Simulation summary

[r2SCAN] Na6Ca3P4S16 (R3m, #160): CBM effective mass = 2.00 m0
[PBEsol] Y2ZrInO (P4/mmm): minimum optical phonon frequency ω_min at the Γ point (imaginary modes negative) = 101.0 cm-1, phonon resistivity ρph perpendicular to c at T = 300 K = 42.80 uOhm cm, e-ph resistivity at 300 K (I ∥ c) = 61.29 uOhm cm, e-ph coupling constant = 0.467, average distance an electron travels between collisions at 300 K = 4.538 nm
[mBEEF] InTeS (Cmcm, #63), (100) facet, 7.8 Å thick film: workfunction = 5.41 eV
[EAM (force field)] intermetallic TaW2Mo8 (C2/m, #12): G_Hill = 123.8 GPa, E_Hill = 323.5 GPa, ν (Hill average) = 0.307, longitudinal acoustic velocity (polycrystalline average) = 5.963 km/s, isotropic aggregate VS = 3.146 km/s, Debye temperature derived from elastic moduli = 416.5 K
[r2SCAN+rVV10] C13H19ClGeN2 (P-1, #2): conduction-band effective mass at 4° from [011] = 43 m0
[r2SCAN+U] V5O12 (P1): effective density of states in the valence band at 300 K = 8.8e+19 per cm³, splitting between the top valence band and the next same-spin band = 1.26 eV, E_VBM − E_VBM(opposite spin) = 1.42 eV
[r2SCAN+rVV10 shifted to the HSE06 gap] francium lithium lanthanum bromide Fr2LiLaBr6 (Fm-3m, #225): refractive index n (λ → ∞) = 1.80, electronic dielectric constant = 3.25, 589 nm refractive index = 1.84, Abbe coefficient = 33, direct optical absorption onset E_onset at 1 μm⁻¹ = 5.42 eV, calculated absorption onset relative to the band gap = 0.08 eV
[r2SCAN+rVV10] Ba4PbTeBr2 (P2/m, #10): absorptive part of the interband relative permittivity at 0.5 eV = 4.6, absorptive part of the interband relative permittivity at 0.75 eV = 5.1, absorptive part of the interband relative permittivity at 1 eV = 6.3, absorptive part of the interband relative permittivity at 1.25 eV = 5.6, absorptive part of the interband relative permittivity at 1.5 eV = 5.3, absorptive part of the interband relative permittivity at 2 eV = 4.6
[r2SCAN] intermetallic VNiRuGa (I-4m2, #119): principal EFG component Vzz at the V site = -0.21 ×10²¹ V/m², (Vxx − Vyy)/Vzz at the V site = 0.00, absolute value of eQV_zz/h at the vanadium nucleus = 0.263 MHz, highest nuclear quadrupole resonance frequency of vanadium = 0.056 MHz, principal EFG component Vzz at the Ni site = -2.77 ×10²¹ V/m², (Vxx − Vyy)/Vzz at the Ni site = 0.00
[HSE06] yttrium gold germanide Y8AuGe5 (I-4, #82), neutral gold-on-germanium antisite (AuGe) (site 1 of 2), 28-atom cell, chemical potentials of the pure elements (remark: doubtful: it includes the strain energy of another functional's geometry): formation energy = 1.20 eV
[r2SCAN] Eu3Rh2B2N3 (I4/mmm, #139): magnetization = 1.60 T, spin polarisation at the Fermi level = 86 %
[r2SCAN] cesium thallium fluoride CsTl3F6 (P2_1/c, #14): calculated VBM–CBM gap = 3.26 eV
[r2SCAN+rVV10] C9H15NO8 (P21): volume per atom = 8.2 A^3/atom
[r2SCAN+rVV10] nickel selenide NiSe (Cmc2_1, #36): volume per atom = 16.1 A^3/atom [observed: NiSe (P63/mmc): volume = 15.55 Å³/atom (diffraction)]
[r2SCAN+SOC] intermetallic ScCu2Ga3 (P6/mmm, #191): calculated VBM–CBM gap = 0.00 eV
[r2SCAN] gallium iridium sulfide GaIrS (Pmn2_1, #31), (110) facet, terminated by GaS over Ir, from the bulk band edges: valence band maximum below the vacuum level = 5.22 eV